When ZnGeN2 (zinc germanium dinitride) [R-3m] is calculated with GGA-PBE, the volume is 10.0 Å³/atom. Measurements on ZnGeN2 (Pna21) find a volume of 11.40 Å³/atom (diffraction).
We ran isotropic Eliashberg theory in PBEsol on NaPdAg6 [Fm-3m] and found that its superconducting temperature by isotropic Eliashberg theory is 0.0 K.
We ran r2SCAN+rVV10 on ZrSnMo2S6 [P6322] and found that its volume is 20.8 Å³/atom.
We ran r²SCAN on Li4NCl [R-3m] and found that its formation energy is -1.00 eV/atom.
We ran r2SCAN+rVV10 on Ti2CuN [P63/mmc] and found that its formation energy is -1.02 eV/atom.
When ErOsSi [Pnma] is calculated with r²SCAN, the formation energy is -0.79 eV/atom.
When Cu2NiSnS4 [C2] is calculated with r²SCAN, the net magnetic moment is 0.00 μB/atom.
We ran GGA-PBE on KTlLu2O4 [R-3m] and found that its net magnetic moment is 0.00 μB/atom.